Tables give the ionization energy of thallium as 6.11 eV.

The element lead has an ionization energy of 7.42 eV.